DFT results

Crystal  Symmetry  System  Method  Remark  Calculated electronic band gap [eV]  measured
bismuthinite (Bi<sub>2</sub>S<sub>3</sub>)  No. 62  -1.5% biaxial strain in the (100) plane  HSE06+D3(BJ)  -  2.03  unstrained Bi2S3 (Pnma): band gap 1.3 eV (direct)
CaMg2Cu2  -  (010) film, about 9 Å thick (on the ordered crystal's own axes), with In for the outermost Mg  GGA-PBEsol  -  0.00  -
Au<sub>2</sub>AlSn<sub>2</sub>  No. 36  -  r2SCAN meta-GGA  -  0.00  -
Sr<sub>2</sub>Pd<sub>3</sub>AgBi<sub>4</sub>  No. 115  -  r2SCAN+rVV10  -  0.00  -
Ag<sub>2</sub>CdSiS<sub>4</sub>  No. 31  -  HSE06 hybrid DFT  -  2.25  band gap 2.56 eV (powder, diffuse reflectance)
MgVO<sub>3</sub>  No. 63  -  DD-PBE0  -  5.04  -
Hf<sub>2</sub>ZrNi<sub>4</sub>P<sub>4</sub>  No. 6  -  HSE06 hybrid DFT  -  0.00  -
Ga2AlN3  C2221  -  AM05  -  2.55  Ga2AlN3 (alloy, P63mc): band gap 4.09 eV (film, photoluminescence peak)
YFe<sub>2</sub>Co<sub>2</sub>B  No. 35  -  HSE06 hybrid DFT  -  0.00  -
ScRuZn  No. 74  -  r2SCAN meta-GGA  -  0.00  -
CsSbO<sub>2</sub>  No. 15  -  HSE06 hybrid DFT  -  3.35  -
FePdF6  R-3  -  HSE06 hybrid DFT  -  2.08  -
ordered Ga<sub>0.25</sub>Al<sub>0.75</sub>As<sub>0.25</sub>P<sub>0.25</sub>Sb<sub>0.5</sub>  No. 8  -  HSE06 hybrid DFT  -  1.08  -
In<sub>6</sub>BiSbTe<sub>4</sub>  No. 12  -  AM05  -  0.00  -
K2NaLaTc2O10  P-4m2  -  r2SCANh  -  2.54  -
C<sub>3</sub>H<sub>7</sub>KN<sub>8</sub>O<sub>4</sub>  No. 2  -  r2SCAN+rVV10  -  3.36  -
Fr<sub>2</sub>KErCl<sub>6</sub>  No. 225  -  HSE06 hybrid DFT  4f levels left out  6.42  -
CuMn<sub>5</sub>(PO<sub>4</sub>)<sub>6</sub>  No. 1  -  HSE06 hybrid DFT  -  0.81  -
ordered YAs<sub>0.25</sub>Sb<sub>0.75</sub>  No. 65  -  HSE06 hybrid DFT  -  0.00  -
C16H8F4I2N2O2  P-1  -  r2SCAN+rVV10  -  1.89  -
HfTaFe<sub>4</sub>  No. 164  -  r2SCAN meta-GGA  -  0.00  -
RhAl<sub>8</sub>  No. 139  -  HSE06 hybrid DFT  -  0.00  -
KTl<sub>4</sub>I<sub>5</sub>  No. 71  -  HSE06 hybrid DFT  -  2.92  -
Hg2TeSe  R3m  -  HSE06 hybrid DFT  -  0.00  -